compound  symmetry  system  functional  remark  result  observed
beta-K2SO4-type Tl2SeO4  -  -  SCAN  -  lattice constant a 7.951 Å; lattice constant b 5.969 Å; lattice constant c 10.968 Å  a = 7.927, b = 6.086, c = 10.934 Å (291 K, diffraction, on the paper's own axes)
Rb2Gd4Cu4S9  C2/m  (001) surface, ending in Cu over S, from the bulk band edges  hybrid DFT (HSE06)  -  surface electron affinity 3.5 eV  -
orthorhombic GaAlBN3  No. 44  -  hybrid DFT (HSE06)  -  density 4.580 g/cm³; mean distance to the nearest neighbour 1.769 Å; lattice constant a 2.903 Å; lattice constant b 2.912 Å; lattice constant c 12.83 Å; mean distance from the N site to its 4 nearest neighbours 1.810 Å  -
Ruddlesden–Popper Ba3Sn2O7  -  La substitutional on Ba, 4e site (0, 0, 0.19)  hybrid DFT (HSE06)  -  transition level above valence band (+1/0) 3.52 eV; transition level below conduction band (+1/0) 0.02 eV  -
TaRu3  Pm-3m  -  Eliashberg theory (on r2SCAN's linear response, with PBEsol's spin-orbit correction)  -  Sommerfeld coefficient γ in r2SCAN, with any correction for spin-orbit coupling 16.30 mJ/(mol K²); superconducting temperature by anisotropic Eliashberg theory in r2SCAN, with any correction for spin-orbit coupling 6.8 K; electron-phonon coupling λ in r2SCAN, with any correction for spin-orbit coupling 0.77; superconducting temperature by isotropic Eliashberg theory in r2SCAN, with any correction for spin-orbit coupling 6.4 K; spread of the superconducting gap over the Fermi surface in r2SCAN, with any correction for spin-orbit coupling 56 %; London penetration depth without defects in r2SCAN, with any correction for spin-orbit coupling 34 nm  -
cubic inverse Heusler Mn2RhGa  -  -  DFT (r2SCAN)  -  states at the Fermi level per eV per atom of its element (Mn 3d) 0.52; states at the Fermi level per eV per atom of its element (Rh 4d) 0.50; states at the Fermi level per eV per atom of its element (Ga 4s) 0.040; states at the Fermi level per eV per atom of its element (Ga 4p) 0.37  -
rhombohedral K2TlCrI6  No. 148  -  r2SCAN+U+rVV10 shifted to the HSE06 gap  -  refractive index at long wavelengths 2.23; electronic permittivity 4.99; refractive index at 589 nm 2.60; birefringence at long wavelengths 0.051; birefringence at 589 nm 0.975; onset of direct absorption at 1 per μm 1.82 eV  -
rhombohedral In6TeO12  No. 148  -  DFT (r2SCAN)  without LO-TO splitting  highest zone-center phonon frequency 725 cm-1  -
orthorhombic HfNbV2C4  No. 65  -  DFT (PBEsol)  -  lowest optical phonon at the zone centre (negative if imaginary) -140.7 cm⁻¹  -
monoclinic Zr2Te4SeS  No. 6  -  HSE12s  doubtful: it includes the strain energy of another functional's geometry  energy of mixing from ZrTe2S and ZrTe2Se in the P21/m structure -1.300 meV/atom  -
monoclinic Ba4FeRe2O12  No. 12  -  r2SCAN+U  -  mean spins with what they induce (Fe) 4 μB  -
orthorhombic Li4Fe2O5  No. 65  -  r2SCAN+U  -  hole mass (along c) 0.45 m_e; hole mass (along a) 0.65 m_e; hole mass (along b) 32 m_e  -
K/GaSb(001)  -  -  DFT (r2SCAN)  -  interface energy -0.655 J/m²  -
orthorhombic BiCuO3  No. 62  -  DFT (r2SCAN)  -  bulk modulus 44 GPa  -
monoclinic Na2ZnMnO4  No. 10  -  r2SCAN+U shifted to the HSE06 gap  -  refractive index at 589 nm (at 34° from c) 2.00; refractive index at 589 nm (along b) 2.23; refractive index at 589 nm (at 15° from a) 2.29  -
orthorhombic GaAlO3  No. 33  -  DFT (r2SCAN)  -  isochoric specific heat at 298 K 0.592 J/(g K)  -
orthorhombic AgCuRhO4  No. 74  -  r2SCAN+U  -  plasma frequency 1.68 eV; rms Fermi velocity 1.68 ×10⁵ m/s; resistivity times mean free path 32.0 ×10⁻¹⁶ Ω m²; lowest plasma frequency 1.19 eV; highest plasma frequency 2.10 eV; resistivity times mean free path along best axis 20.6 ×10⁻¹⁶ Ω m²  -
spinel MgSc2Te4  -  temperature: 600 K  r2SCAN+rVV10  -  frequency below which heat is carried (50%) 29 cm-1; frequency below which heat is carried (90%) 75 cm-1  -
rhombohedral ordered Ga0.5Al0.5Sb  No. 160  gap: own, wavelength: 365, period: 100, width: 30, height: 150  Meep, on r2SCAN+rVV10  -  wire-grid extinction ratio at 365 nm 45.7 dB; wire-grid transmittance at 365 nm 53 %  -
orthorhombic Hf2PdSi2  No. 71  -  DFT (r2SCAN)  -  volume 16 Å³/atom  -
Ce2CuScS5  Cmc21  -  DFT (r2SCAN)  -  net magnetic moment 0.1 μB/atom  -
Ca11(CN2)2N6  P42/mnm  at 300 K  DFT (r2SCAN)  -  lattice thermal conductivity within one 100 nm grain (a) 1.2 W/(m K); lattice thermal conductivity within one 100 nm grain (b) 1.2 W/(m K); lattice thermal conductivity within one 100 nm grain (c) 3.0 W/(m K)  -
triclinic C9H11ClN2O  No. 2  -  r2SCAN+rVV10  -  quadrupole coupling size (Cl) 1.65 MHz; highest NQR line (Cl) 0.950 MHz  -
orthorhombic RaVOF4  No. 43  -  r2SCAN+U  -  field gradient Vzz (O) -2.00 ×10²¹ V/m²; field gradient's asymmetry (O) 0.40; quadrupole coupling size (O) 1.24 MHz; highest NQR line (O) 0.360 MHz  -